{"formula": "NaCu4S4", "sg": "P-3m1", "xc": "r²SCAN", "states at the Fermi level per eV per atom of its element (Cu 3d)": 0.24, "states at the Fermi level per eV per atom of its element (S 3p)": 0.28}
{"formula": "CaO2", "sg": "C2/c", "case": "(10-1) surface, ending in O over Ca", "xc": "r²SCAN", "surface energy [J/m2]": 0.55}
{"formula": "rhombohedral La2O3 (lanthanum(III) oxide)", "sg": "R-3c", "case": "(0001)-oriented surface, film thickness 10.3 Å", "lab value": "La2O3 (P-3m1): surface electron affinity = 1.9 eV", "xc": "HISS+SOC", "surface electron affinity [eV]": 0.62}
{"formula": "orthorhombic BaCa6Mg6", "sg": "Immm", "xc": "r²SCAN", "permittivity at 633 nm (ε1)": -9.1, "permittivity at 633 nm (ε2)": 4.9}
{"formula": "tetragonal V5MoMn4", "sg": "P4/mmm", "xc": "r²SCAN", "nearest neighbours (V–Mn) [Å]": 2.57, "nearest neighbours (V–Mo) [Å]": 2.61}
{"formula": "monoclinic Sc4Co3Sb4", "sg": "Pm", "xc": "r²SCAN", "states at the Fermi level per eV per atom of its element (Sc 3d)": 0.34, "states at the Fermi level per eV per atom of its element (Co 3d)": 0.50, "states at the Fermi level per eV per atom of its element (Sb 5s)": 0.003, "states at the Fermi level per eV per atom of its element (Sb 5p)": 0.093}
{"formula": "monoclinic Ba2Bi2O7", "sg": "C2/m", "xc": "MS2", "median energy of the optical transitions [eV]": 5.880}
{"formula": "Re4OsC", "sg": "Pmm2", "case": "compare: mixture", "xc": "LDA against the same mixture relaxed again", "energy in LDA above the mixture of its competing phases [meV per atom]": 25}
{"formula": "BaI2 (001) [Pnma]/WSe2 (0001) [P63/mmc] junction", "xc": "r²SCAN+rVV10", "work of separation [J/m²]": 0.242, "shortest distance across [Å]": 3.48, "interface dipole [eV]": 0.322}
{"formula": "rhombohedral BaCa2MgAu4", "sg": "R-3m", "xc": "r²SCAN", "bulk modulus [GPa]": 38}
{"formula": "Gd3Al5O12", "sg": "Ia-3d", "xc": "an estimate of Ce³⁺'s light (r²SCAN+U ΔSCF and a learned potential's force constants, scaled to measurement)", "estimated energy of Ce³⁺'s 5d-4f emission [eV]": 2.16}
{"formula": "wurtzite magnesium selenide", "case": "+2.4% (10-10) biaxial strain, out-of-plane dimension fixed", "lab value": "unstrained MgSe (zinc blende, F-43m): band gap = 4.05 eV (300 K)", "xc": "RS-DDH", "theoretical smallest direct gap [eV]": 3.862}